{"formula": "trigonal BaRhAsO6", "sg": "P312, #149", "xc": "DFT (r2SCAN)", "vibrational contribution to the free energy at 50 K [meV atom⁻¹]": 70, "vibrational contribution to the free energy at 100 K [meV atom⁻¹]": 68, "vibrational contribution to the free energy at 200 K [meV atom⁻¹]": 58, "vibrational contribution to the free energy at 298 K [meV atom⁻¹]": 41, "vibrational contribution to the free energy at 600 K [meV atom⁻¹]": -45, "vibrational contribution to the free energy at 1000 K [meV atom⁻¹]": -214}
{"formula": "Tl3Y2NpS6", "sg": "C2/m", "xc": "r2SCAN+rVV10", "E_above_hull [meV atom⁻¹]": 4, "atomisation energy per atom [eV atom⁻¹]": 4.91, "mass per unit volume [g cm⁻³]": 6.44, "ΔEf with SOC [eV atom⁻¹]": -1.598}
{"formula": "triclinic Al11O15N", "sg": "P1, #1", "xc": "DFT (r2SCAN)", "remark": "without LO-TO splitting", "top zone-centre optical mode [cm^-1]": 935}
{"formula": "monoclinic Y4GaTeSe2", "sg": "P2/m, #10", "case": "Sn atom occupying a Ga lattice site (SnGa), 1 in every 4 substituted", "xc": "DFT (r2SCAN)", "a-axis length [Å]": 7.246, "unit-cell parameter b [Å]": 4.188, "lattice constant c [Å]": 7.343, "doped-site bond distance d_avg, averaged over the 6 nearest neighbours [Å]": 3.006, "relative variation of the volume per atom [%]": 1.066}
{"formula": "pyrite-type GeN2", "sg": "Pa-3, #205", "case": "holes", "xc": "r2SCAN+SOC", "S (600 K, doping 1e+18 cm⁻³) [μV K⁻¹]": 670, "S (600 K, doping 1e+19 cm⁻³) [μV K⁻¹]": 471, "S (600 K, doping 1e+20 cm⁻³) [μV K⁻¹]": 276, "S (600 K, doping 1e+21 cm⁻³) [μV K⁻¹]": 103}
{"formula": "monoclinic Ti4Cu3Zn2", "sg": "C2/m, #12", "xc": "DFT (r2SCAN)", "second-order elastic constant C44 [GPa]": 65.8, "second-order elastic constant C55 [GPa]": 54.1, "second-order elastic constant C66 [GPa]": 69.2, "second-order elastic constant C15 [GPa]": 34.2, "second-order elastic constant C25 [GPa]": 2.3, "second-order elastic constant C35 [GPa]": -42.1}
{"formula": "Bi3O2(PO4)2", "sg": "P-1", "xc": "hybrid DFT (HSE06)", "calculated electronic band gap [eV]": 0.00}
{"formula": "InGaZnO4", "sg": "P2/m", "case": "Sn on Ga's site next to W on In's site, an ordered alloy", "xc": "hybrid DFT (HSE06)", "remark": "Sn_Ga–W_In(+4) can rearrange into a lower defect; Sn_Ga–W_In(+4) may not be converged", "total magnetic moment in charge state +4 [μB]": 0}
{"formula": "tetragonal KAuC2", "sg": "P42/mmc, #131", "case": "+2.4% equibiaxial strain in (001)", "xc": "PET-OMat-S (machine-learned potential)", "volume [Å^3/atom]": 27.3}
{"formula": "FeZn", "sg": "P4/mmm", "xc": "DFT (r2SCAN)", "remark": "metallic, and in good metals electrons carry most of the heat", "B/G": 2.50, "longitudinal elastic wave velocity (vl) [km s⁻¹]": 5.15, "sound velocity vT (shear mode) [km s⁻¹]": 2.63, "average speed of sound [km s⁻¹]": 2.95, "ΘD [K]": 378, "minimum lattice thermal conductivity [W/(m·K)]": 1.1}
{"formula": "rhombohedral Mn3B7O13F", "sg": "R3c, #161", "xc": "hybrid DFT (HSE06)", "size of the largest magnetic moment inside any manganese atomic sphere [μB]": 4.24}
{"formula": "YAgMgTe3", "sg": "P21/m", "case": "holes", "xc": "r2SCAN+SOC", "remark": "The undoped crystal's own electrons and holes change the coefficient by 10 μV/K or more up to 10¹⁸ per cm³ at 600 K and up to 10¹⁹ at 900 K, and the second set's often at heavier doping and lower temperature too. Those values, of which some even have their sign reversed, hang on the gap, and on giving electrons and holes the same relaxation time. r2SCAN usually makes a gap too narrow. HSE06 gives these bands a gap of 0.89 eV", "maximum PF/τ at 300 K with a Seebeck coefficient of at least 100 μV/K in magnitude [×10¹⁰ W/(m K² s)]": 3.1}
{"formula": "Mg5MnS6", "sg": "C2/m", "xc": "PET-OMat-S (machine-learned potential)", "remark": "without LO-TO splitting", "top zone-centre optical mode [cm^-1]": 331}
{"formula": "rhombohedral La5Y3Se8", "sg": "R-3m, #166", "xc": "r2SCAN+rVV10", "formation energy from the elements [eV atom⁻¹]": -2.18}
{"formula": "C48H26S2", "sg": "C2", "xc": "r2SCAN+rVV10 shifted to the HSE06 gap", "calculated offset of the absorption onset above the band gap [eV]": 0.01, "E_onset (direct absorption, α = 10/μm) [eV]": 2.76, "α at 589 nm (direct transitions only) [per μm]": 0.00, "limiting efficiency of a 0.5-micrometre-thick solar cell based on the direct absorption spectrum [%]": 8.4}
{"formula": "cubic Ce3AlC", "sg": "Pm-3m, #221", "xc": "DFT (r2SCAN)", "phonon cutoff frequency [cm^-1]": 352, "centroid of the phonon DOS [cm^-1]": 149, "Debye temperature θD from the average phonon frequency [K]": 286, "width of the widest forbidden frequency range between phonon bands [cm^-1]": 90, "vibrational zero-point energy [meV atom⁻¹]": 27.7, "gravimetric heat capacity at constant volume (298 K) [kJ/(kg K)]": 0.257}
{"formula": "hexagonal LaIrSi", "sg": "P63/mmc, #194", "xc": "DFT (r2SCAN)", "ρλ product along the least favorable axis [×10⁻¹⁶ Ω m²]": 16.9}
{"formula": "SnNb2O6", "sg": "C2/c", "case": "-3.6% uniaxial strain along [100]", "xc": "DFT (r2SCAN)", "volume [Å^3/atom]": 12.8, "expt.": "unstrained SnNb2O6 (C2/c): volume 12.87 Å³/atom (diffraction)"}
{"formula": "SC16 gallium arsenide", "case": "(111)-plane biaxial strain: +2.25%, cell clamped out of plane", "xc": "PBEsol+D3(BJ)", "E(ε) − E(0) [meV atom⁻¹]": 10.87, "avg. in-plane stress (+ = tension) [GPa]": 3.650}
{"formula": "orthorhombic ZnHg2SSe2", "sg": "Cmc21, #36", "case": "lattice fixed to that of CdHg2SSe2", "xc": "rev-vdW-DF2", "calculated electronic band gap [eV]": 0.00}
{"formula": "orthorhombic Sr2InSbTe5", "sg": "Cmc21, #36", "xc": "r2SCAN+rVV10 shifted to the HSE06 gap", "index of refraction for a-polarized light (589 nm)": 6.18, "index of refraction along b at a wavelength of 589 nm": 3.62, "refractive index for 589 nm light polarised parallel to the c-axis": 4.93}
{"formula": "monoclinic La6Ge2SeS3", "sg": "C2/m, #12", "xc": "r2SCAN+rVV10", "elastic shear modulus [GPa]": 41.8, "elastic modulus (E) [GPa]": 105, "ν": 0.26, "mass per unit volume [g cm⁻³]": 5.77, "bulk modulus of elasticity [GPa]": 72.7, "universal anisotropy": 1.3}
{"formula": "CaMgVI6", "sg": "P312", "case": "+2% biaxial strain in the (0001) plane", "xc": "r2SCAN+D3(BJ)", "softest optical mode frequency at q = 0 (negative if unstable) [cm^-1]": 45.15}
{"formula": "hexagonal ZnPCl", "sg": "P63/mmc, #194", "case": "(10-10) slab", "xc": "DFT (r2SCAN)", "surface energy per unit area [J/m^2]": 0.13}
{"formula": "TlLaGeSe4", "sg": "Pbca", "case": "Tl vacancy, in the growth that favours it most", "xc": "r2SCAN+rVV10 with HSE06 band edges", "remark": "further charges may be stable", "defect formation energy with EF halfway between the VBM and CBM [eV]": -0.03}
{"formula": "tetragonal ZnV2O4", "sg": "I41/a, #88", "xc": "r2SCAN+U", "mass per unit volume [g cm⁻³]": 5.16, "energy relative to the most stable decomposition products [meV atom⁻¹]": -46, "expt.": "ZnV2O4 (spinel, Fd-3m): density 5.17 g/cm³ (X-ray density)"}
{"formula": "PtSb/4H-SiC (000-1) Schottky junction", "xc": "r2SCAN with HSE06 band edges", "remark": "this method failed its lab check", "barrier height ΦBn [eV]": 1.21, "barrier height ΦBp [eV]": 1.93}
{"formula": "tetragonal La2ZrPt4Ga3", "sg": "P-4m2, #115", "xc": "DFT (r2SCAN)", "remark": "elastically unstable", "second-order elastic constant C11 [GPa]": 143, "second-order elastic constant C12 [GPa]": 87.7, "second-order elastic constant C13 [GPa]": 119, "second-order elastic constant C33 [GPa]": 171, "second-order elastic constant C44 [GPa]": 32.4, "second-order elastic constant C66 [GPa]": -2.2}
{"formula": "hexagonal ditungsten nitride", "sg": "P63/mmc, #194", "xc": "HSEsol", "volume [Å^3/atom]": 11.8}
{"formula": "VCrB4", "sg": "Immm", "xc": "r2SCAN+SOC", "m_orb(V) for M ∥ a [μB]": -0.008, "orbital magnetic moment of vanadium with spins along the b axis [μB]": -0.008}
{"formula": "amorphous Cu72Nb28", "xc": "DFT (r2SCAN)", "remark": "a learned potential made the glass; the alloy has partly unmixed; this method failed its lab check", "total thermal conductivity κ_tot at 600 K [W/(m·K)]": 12.6}
{"formula": "monoclinic Sn2Sb2Te5", "sg": "Cm, #8", "xc": "DFT (r2SCAN)", "formation energy from the elements [eV atom⁻¹]": -0.16}